{"compound": "LaAu2Ga2", "space_group": "P4/nmm, #129", "method": "DFT-r2SCAN", "density of states at the Fermi level [per eV per atom]": 0.54}
{"compound": "ZrRh4Al3", "space_group": "R-3m, #166", "method": "DFT-r2SCAN", "Drude plasma frequency [eV]": 3.75, "vF,rms [×10⁵ m/s]": 4.30, "λ × ρ0 [×10⁻¹⁶ Ω m²]": 16.8, "ħω_p,min [eV]": 3.18, "maximum plasma frequency [eV]": 4.01, "resistivity × MFP along the best axis [×10⁻¹⁶ Ω m²]": 14.5}
{"compound": "In4Sn3O12", "space_group": "P1, #1", "system": "chromium replacing tin, site 1a at 0.4 0.69 0.86", "method": "r2SCAN with HSE06 band edges", "emission linewidth at room temperature for hole capture by the +1 charge state [eV]": 0.54}
{"compound": "La3Rh4Ga4", "space_group": "C2/m, #12", "method": "DFT-r2SCAN", "minimum rhodium–gallium bond distance d_min [angstrom]": 2.46, "minimum lanthanum–rhodium bond distance d_min [angstrom]": 3.22}
{"compound": "AgSbAsO6", "space_group": "C2/c", "system": "(11-3) surface, ending in O over half a plane of Ag, AsO2 and O, from the bulk band edges", "method": "DFT-r2SCAN", "surface ionization potential (IP) [eV]": 7.43}
{"compound": "Zn7CoSe8", "space_group": "F-43m, #216", "method": "DFT-HSE06", "calculated band gap with SOC [eV]": 2.58}
{"compound": "Ba6IrS2Br3", "space_group": "C2/m, #12", "method": "DFT-HSE06", "calculated bandgap [eV]": 0.00}
{"compound": "Ti6TaCo5", "space_group": "Immm, #71", "method": "DFT-r2SCAN", "maximum ρλ over the transport axes [×10⁻¹⁶ Ω m²]": 21.6, "charge-current spin polarization Pj [%]": 18}
{"compound": "Mg3MoN4", "space_group": "P2_1/m, #11", "method": "DFT-r2SCAN", "calculated density [g/cc]": 3.82, "signed distance to the hull of all other phases (positive above) [meV per atom]": 37, "E_coh [eV atom⁻¹]": 4.70}
{"compound": "K2Ni3PdF12", "space_group": "R-3m, #166", "method": "r2SCAN+U", "volume per atom [Å3/atom]": 15.0}
{"compound": "ilmenite CdTiO3", "space_group": "R-3", "method": "DFT-r2SCAN", "cadmium phonon band centre [cm^-1]": 129, "titanium phonon band centre [cm^-1]": 313, "oxygen phonon band centre [cm^-1]": 423}
{"compound": "Na2HgF6", "space_group": "Pnnm", "method": "DFT-r2SCAN", "E_form [eV atom⁻¹]": -1.91}
{"compound": "KBe2F5", "space_group": "C2, #5", "method": "DFT-r2SCAN", "electron effective mass m* [m₀]": 0.62}
{"compound": "rock-salt indium monoselenide", "system": "+1.5% biaxial strain in the (001) plane", "method": "DFT-PBEsol", "remark": "doubtful: the k-mesh, or the interpolation on it, may be too coarse", "volume per atom [Å3/atom]": 24.9}
{"compound": "MgAu8In2", "space_group": "Immm, #71", "method": "DFT-r2SCAN", "Au 5d PDOS at EF (states/eV/Au atom)": 0.093, "In 5s PDOS at EF (states/eV/In atom)": 0.16, "In 5p PDOS at EF (states/eV/In atom)": 0.39}
{"compound": "Ca2Co2CuO5", "space_group": "Amm2, #38", "method": "DFT-r2SCAN", "lattice parameter a [angstrom]": 3.204, "cell length b [angstrom]": 3.824, "unit cell dimension c [angstrom]": 19.22, "calculated density [g/cc]": 4.817, "mean nearest-neighbor separation [angstrom]": 2.014, "shortest Cu nearest-neighbour distance [angstrom]": 1.912}
{"compound": "VPd6Ag", "space_group": "P4/mmm, #123", "method": "DFT-r2SCAN", "average partial charge on vanadium by Bader partitioning [e]": 1.32, "average partial charge on palladium by Bader partitioning [e]": -0.24, "average partial charge on silver by Bader partitioning [e]": 0.12}
{"compound": "Hf4RhCu3", "space_group": "Pmmm, #47", "method": "DFT-r2SCAN", "average partial charge on hafnium by Bader partitioning [e]": 1.38, "average partial charge on rhodium by Bader partitioning [e]": -1.87, "average partial charge on copper by Bader partitioning [e]": -1.22}
{"compound": "Sc5In4Al", "space_group": "P4/mmm, #123", "method": "DFT-r2SCAN", "largest sphere-integrated spin magnetic moment [Bohr magnetons]": 0.41}
{"compound": "pre-perovskite PbTiO3", "space_group": "I4/m", "system": "Fe on Ti's site", "method": "the study of a defect (r2SCAN, against HSE06's band edges)", "E_form (mid-gap Fermi level, growth conditions favoring the defect) [eV]": 0.21}
{"compound": "silicon dioxide (SiO2)", "space_group": "I-42d, #122", "lab value": "SiO2 (amorphous, vitreous silica): static permittivity 3.8 (293 K)", "method": "r2SCAN+D3(BJ)", "static dielectric constant": 3.8}
{"compound": "Sn2Si2O7", "space_group": "P-1, #2", "method": "DFT-r2SCAN", "K0 [GPa]": 102}
{"compound": "KInSe2", "space_group": "C2/c", "lab value": "volume 31.17 Å³/atom (diffraction)", "method": "SCAN", "volume per atom [Å3/atom]": 31.8}
{"compound": "Rb2(N3)I", "space_group": "P4/mbm", "method": "r2SCAN shifted to the HSE06 gap+SOC", "energy at which direct absorption first reaches 1 per micrometre [eV]": 5.34, "calculated absorption onset energy minus bandgap [eV]": 0.19, "energy at which direct absorption first reaches 10 per micrometre [eV]": 5.81, "direct contribution to the absorption coefficient at 589 nm [per μm]": 0.00, "ideal solar cell efficiency for a 0.5 μm thick absorber with direct absorption only [%]": 0.0}